Laboratory data

Bi4Te2S (joseite B, R-3m, hexagonal axes, 21 atoms per cell) was studied experimentally, and its volume of the unit cell equals 666 Å³. GdB6 (Pm-3m, 7 atoms per cell) was studied experimentally, and its volume of the unit cell equals 69.28 Å³. RhSn2 (CuAl2 type (C16), I4/mcm, 12 atoms per cell, high-temperature modification, X-ray diffraction) was studied experimentally, and its volume of the unit cell equals 231 Å³. As measured, C13H6S12 (P-1, 62 atoms per cell, 150 K, diffraction) is found to have a volume of the unit cell of 952 Å³. TaN (δ, WC type, P-6m2, Z = 1, N-deficient, TaN0.80-TaN0.90) was studied experimentally, and its volume of the unit cell equals 21.31 Å³. As measured, LaNi4B (P6/mmm, Z = 2, 298 K) is found to have a volume of the unit cell of 158.8 Å³. SrCN2 (R-3m, hexagonal axes, Z = 3, 293 K, diffraction) was studied experimentally, and its volume of the unit cell equals 205.5 Å³. Ca2Ge7O16 (P-4b2, 50 atoms per cell, 295 K, diffraction) was studied experimentally, and its volume of the unit cell equals 596.2 Å³. Pr5Ga3 (P4/ncc, Z = 4, diffraction) was studied experimentally, and its volume of the unit cell equals 913.9 Å³. W (bcc, Im-3m, 2 atoms per cell, 298 K) was studied experimentally, and its volume of the unit cell equals 31.26 Å³. As measured, MnU6 (tI28, I4/mcm, 28 atoms per cell) is found to have a volume of the unit cell of 554.8 Å³. As measured, ZnBaPr2S5 (tetragonal, I4/mcm, Z = 4) is found to have a volume of the unit cell of 844.8 Å³.